HP3-SiS2, (100)-plane biaxial strain: +0.8% / HSE06 / computed bandgap energy 4.3 eV
Pb4Sb6S13 (space group P1, no. 1), at p = 1 GPa / HSE06 / computed bandgap energy 1.5 eV
ScRhNi2 (space group P4/mmm, no. 123), lattice parameters set to ScRhPt2 values / HSE06 / computed bandgap energy 0.0 eV
Li3TaS4 (space group P-43m) / HSE06 / computed bandgap energy 4.2 eV
KMg2Cd2As3 (space group R-3m, no. 166) / HSE06 / computed bandgap energy 0.9 eV
TiAuSi2 (space group P4/mmm, no. 123) / HISS+SOC / computed bandgap energy 0.0 eV
AlB3As4 (space group R3m, no. 160), at p = 10 GPa / GFN1-xTB (tight binding) / computed bandgap energy 0.0 eV
BaTiPdAs2 (space group I-4m2, no. 119) / HSE06 / computed bandgap energy 0.4 eV
Y2IrCu2 (space group C2/c, no. 15) / r2SCAN / computed bandgap energy 0.0 eV
La2GeS (space group R-3m, no. 166) / HSE06 / computed bandgap energy 0.0 eV
AgBi4Te7 (space group P-3m1) / r2SCAN+rVV10 / computed bandgap energy 0.0 eV
WCu3Al2 (space group P6_3/mmc, no. 194) / HSE06 / computed bandgap energy 0.0 eV
CsIBr2 (space group R-3m, no. 166) / HSE06 / computed bandgap energy 3.1 eV
Ag2MnP2S6 (space group C2/c, no. 15) / HSE06 / computed bandgap energy 3.3 eV
Al2AsSb (space group Pmn21) / PBEsol / computed bandgap energy 0.7 eV
FeRhPdMn (space group I-4m2), at 9 GPa / PBEsol+SOC / computed bandgap energy 0.0 eV
CsAuSnS3 (space group C2/m, no. 12) / HSE06 / computed bandgap energy 2.5 eV
Sr2MnOS3 (space group P1, no. 1) / r2SCAN / computed bandgap energy 1.9 eV
RhCuGe (space group P4/nmm) / HSE06 / computed bandgap energy 0.0 eV
Tl2CuPdCl6 (space group I4/mmm, no. 139) / HSE06 / computed bandgap energy 0.0 eV
Bi2TeO6 (space group Cmce) / TASK / computed bandgap energy 2.2 eV
BaZnOS (space group P3m1, no. 156) / HSE06 / computed bandgap energy 3.5 eV; vs experimental value: BaZnOS (Cmcm): optical gap 3.9 eV (give or take 0.3, at an unstated temperature, by diffuse-reflectance spectroscopy)
Sr2AlNbO6 (space group Fm-3m, no. 225), +1.5% strain applied along the [111] axis / M08-HX / computed bandgap energy 7.6 eV
ZnIn4P4S (space group R3m, no. 160) / HSE06 / computed bandgap energy 1.4 eV